Simulation summary

Crystal	Symmetry	System	Theory	Remark	Result	observed
SrAgIn	No. 62	-	DFT (r2SCAN)	-	field gradient Vzz (In) -7.68 ×10²¹ V/m²; field gradient's asymmetry (In) 0.69; quadrupole coupling size (In) 143 MHz; highest NQR line (In) 22.9 MHz	-
marcasite cobalt disulphide	-	-	hybrid DFT (HSE06)	-	theoretical band gap 0.00 eV	CoS2 (Pa-3): band gap 0 eV (a metal, no gap)
strontium diazide	No. 70	electrons as charge carriers	HSE06+SOC	-	Seebeck coefficient at 300 K (doping 1e+18 per cm³) -481 μV/K; Seebeck coefficient at 300 K (doping 1e+19 per cm³) -286 μV/K; Seebeck coefficient at 300 K (doping 1e+20 per cm³) -116 μV/K; Seebeck coefficient at 300 K (doping 1e+21 per cm³) -31 μV/K	-
SrZnOSe	No. 186	-	DFT (r2SCAN)	-	mean Bader basin volume (Sr) 18.4 Å³; mean Bader basin volume (Zn) 13.8 Å³; mean Bader basin volume (O) 18.0 Å³; mean Bader basin volume (Se) 32.4 Å³	-
CuHg2AlTe4	No. 82	temperature: 300	Boltzmann equation in the hybrid HSE06	-	mean lattice thermal conductivity at 300 K by the Boltzmann equation in HSE06 1.51 W/(m K); lattice thermal conductivity in HSE06 at 300 K in the worst direction 1.49 W/(m K); ratio of the lattice thermal conductivity in HSE06 at 300 K in the best direction to that in the worst 1.06; mean width of the phonons, as a share of their frequency, in HSE06 at 300 K 3.4 %; share of the lattice thermal conductivity that is tunnelling between modes at 300 K by the Boltzmann equation in HSE06 4.32 %	-
Cs3Li2PuBr9	No. 164	-	r2SCAN+U	-	sizes of spin moments (with spin-orbit coupling, Pu) 3.83 μB	-
Nb5Mo3	No. 123	-	DFT (r2SCAN)	-	colour CIELAB (L*) 82; colour CIELAB (a*) 1; colour CIELAB (b*) 0.00; colour CIELAB (C*) 1	-
CaYRh2	No. 225	-	DFT (r2SCAN)	-	unscreened plasma energy of free electrons 5.80 eV; lowest plasmon 10.50 eV; plasmonic quality −ε1/ε2 at 633 nm 0.63; sunlight absorbed by an opaque piece 37 %; daylight through a 10 nm film 43 %; mean interband ε2 from 800 to 2500 nm 26	-
zincblende gallium monoarsenide	-	Sn_Ga-N_As associate	hybrid DFT (HSE06)	-	net spin moment (charge +1) 0 μB; net spin moment (charge 0) 1 μB; net spin moment (charge -1) 0 μB	-
CuAl2	I41/amd	-	DFT (r2SCAN)	-	states at the Fermi level per eV per atom of its element (Cu 3d) 0.084; states at the Fermi level per eV per atom of its element (Al 3p) 0.26	-
potassium hexafluorophosphate	No. 148	electrons as charge carriers	r2SCAN+SOC	-	Seebeck coefficient at 300 K (doping 1e+18 per cm³) -429 μV/K; Seebeck coefficient at 300 K (doping 1e+19 per cm³) -237 μV/K; Seebeck coefficient at 300 K (doping 1e+20 per cm³) -82 μV/K	-
Y4BiAs3	No. 194	-	r2SCAN+rVV10	-	elastic constant (C11) 128 GPa; elastic constant (C12) 44.4 GPa; elastic constant (C13) 54.1 GPa; elastic constant (C33) 135 GPa; elastic constant (C44) 66.5 GPa	-
SrPtSi	No. 198	hole-type charge carriers	r2SCAN+SOC	The undoped crystal's own electrons and holes change the coefficient by 10 μV/K or more up to 10²¹ per cm³ at 300 K, up to 10²¹ at 600 K and up to 10²¹ at 900 K, and the second set's often at heavier doping and lower temperature too. Those values hang on the overlap, and on giving electrons and holes the same relaxation time. HSE06 gives these bands no gap	highest power factor over relaxation time (300 K) 0.84 ×10¹⁰ W/(m K² s); highest power factor over relaxation time (600 K) 3.3 ×10¹⁰ W/(m K² s); highest power factor over relaxation time (900 K) 7.2 ×10¹⁰ W/(m K² s)	-
Hf2NbS5Te	P3m1	-	rVV10	-	bulk modulus 38 GPa	-
Sc5Pb3	P63/mcm	(0001) surface	DFT (PBEsol)	-	work function 3.05 eV	-
YFeSi2	No. 11	-	DFT (r2SCAN)	-	states at the Fermi level per eV per atom of its element (Y 4d) 0.37; states at the Fermi level per eV per atom of its element (Fe 3d) 0.64; states at the Fermi level per eV per atom of its element (Si 3p) 0.14	-